Simulation summary

crystal  symmetry  case  theory  remark  result  experiment
Be$_2$Cd$_2$STe$_3$  Pmm2  -  HSE12s  -  calculated band gap 1.9 eV  -
LiCa$_4$B$_3$N$_6$  Im$\bar{3}$m  -  r²SCAN+rVV10  -  bulk modulus 94 GPa  -
In$_2$TeO$_5$  P$\bar{1}$  -  r²SCAN+rVV10  -  shear modulus 41 GPa; Young's modulus 108 GPa  -
Pb2Pd(SeO3)2Cl2  P21/c  -  DFT (r2SCAN)  -  electronic permittivity 4.43; ionic permittivity 9.66; refractive index 2.10; birefringence 0.049; reflectance below the gap 0.127; electronic polarisability 30.6 Å³ per formula unit  -
Mn$_8$Ge  Fmmm  -  DFT (r2SCAN)  -  net magnetic moment 0.0 μB per atom  -
weberite-type La$_3$TaO$_7$  -  +1% uniaxial strain along [100]  evGW0@r²SCAN  -  calculated smallest direct gap 5.729 eV  unstrained La3TaO7 (orthorhombic weberite, Cmcm): band gap 4.6 eV
NaYF$_4$  I4$_1$/amd  -  DFT (r2SCAN)  -  calculated band gap 7.9 eV  -
ScHf$_2$Ru$_3$  P4/mmm  -  DFT (r2SCAN)  -  colour CIELAB (L*) 75; colour CIELAB (a*) 3; colour CIELAB (b*) 6; colour CIELAB (C*) 6  -
CoPTe  Pmn2$_1$  -  DFT (r2SCAN)  -  interband onset 0.91 eV; sunlight absorbed by an opaque piece 50 %; daylight through a 10 nm film 17 %; width of hyperbolic range 0.00 eV; mean interband ε2 from 800 to 2500 nm 5.7  -
c-Si  -  Si–B complex (Si$_\text{i}$–B$_\text{Si}$)  hybrid DFT (HSE06)  -  transition level above valence band (+1/-1) 0.89 eV; transition level below conduction band (+1/-1) 0.25 eV  -
Hf$_2$PSe$_2$  R$\bar{3}$m  -  r²SCAN+rVV10  -  calculated layer band gap 0.00 eV  -
Hf$_{16}$Ta$_2$CdGa$_4$C$_{12}$Bi$_4$  P$\bar{3}$m1  -  r²SCAN+rVV10  -  formation energy -0.8 eV per atom  -
Y2GeAs  Cmcm  (001) surface, 7.9 Å film  DFT (PBEsol)  -  calculated band gap 0.0 eV  -
Ba$_2$SrCaCu  P4/mmm  -  DFT (r2SCAN)  -  nearest neighbours (Ca–Cu) 2.98 Å; nearest neighbours (Ba–Cu) 3.18 Å; nearest neighbours (Ba–Sr) 4.36 Å  -
RbTl2MnBr6  P1  -  r²SCAN+U+rVV10  -  electrons per atom (filled shells, Rb 4p) 6.0; band centre from the valence band top (filled shells, Rb 4p) -9.95 eV; electrons per atom (filled shells, Tl 6s) 1.9; band centre from the valence band top (filled shells, Tl 6s) -3.51 eV; electrons per atom (filled shells, Tl 6p) 0.9; electrons per atom (filled shells, Mn 3d) 5.1  -
amorphous N50Si50 at 2.854 g/cm³  -  -  r²SCAN+rVV10  a learned potential made the glass  harmonic heat capacity (500 K) 0.948 J/(g K); harmonic heat capacity (600 K) 1.01 J/(g K)  -
wurtzite BP  P6$_3$mc  +0.5% biaxial strain in the (10-10) plane  TM  -  volume 12 Å³ per atom  unstrained BP (F-43m): volume 11.77 Å³/atom (diffraction)
HfZrSe$_2$Te$_2$  P$\bar{3}$m1  -  HSE06+D3(BJ)  -  density of states within about 0.2 eV of the Fermi level 0.191 states/eV per atom; shear modulus (Hill average) 30.77 GPa; Young's modulus (Hill average) 73.02 GPa; elastic constant C11 101.3 GPa; elastic constant C12 16.14 GPa; elastic constant C13 13.96 GPa  -
Ba$_3$FeRhO$_6$  R$\bar{3}$c  -  r²SCAN+U  -  highest phonon frequency 591 cm-1; mean phonon frequency 277 cm-1; Debye temperature of the mean phonon frequency 531 K; widest phonon gap 25 cm-1; zero point energy 51.5 meV/atom; isochoric specific heat at 298 K 0.346 J/(g K)  -
Na$_3$Li$_3$HgCl$_8$  R$\bar{3}$m  -  r²SCAN with spin–orbit coupling  -  valence spin splitting 0.00 meV; valence spin splitting coefficient α 0.00 eV Å; conduction spin splitting 0.00 meV; conduction spin splitting coefficient α 0.00 eV Å  -
Cs$_2$PSe$_5$  P$\bar{1}$  -  r²SCAN+rVV10  -  field gradient Vzz (P) 3.23 ×10²¹ V/m²; field gradient's asymmetry (P) 0.47  -
TiVSn  P63/mcm  -  DFT (r2SCAN)  -  density 6.91 g/cm³; energy above competing phases 131 meV/atom; cohesive energy 4.41 eV/atom; states at Fermi level 0.60 per eV per atom  -
TiFe$_2$Co$_3$  Cmmm  -  r²SCAN with spin–orbit coupling  -  magnetic anisotropy constant 0.18 MJ/m³; magnetic anisotropy energy 0.016 meV per magnetic atom; magnetic anisotropy field 0.26 T; magnetic hardness parameter 0.28; bound on the energy product 300 kJ/m³; spin magnetisation 1.70 T  -
SrVTeO6  P-31c  -  DFT (r2SCAN)  -  field gradient Vzz (Sr) -2.68 ×10²¹ V/m²; field gradient's asymmetry (Sr) 0.09; quadrupole coupling size (Sr) 19.8 MHz; highest NQR line (Sr) 3.29 MHz; field gradient Vzz (V) -9.87 ×10²¹ V/m²; field gradient's asymmetry (V) 0.19  -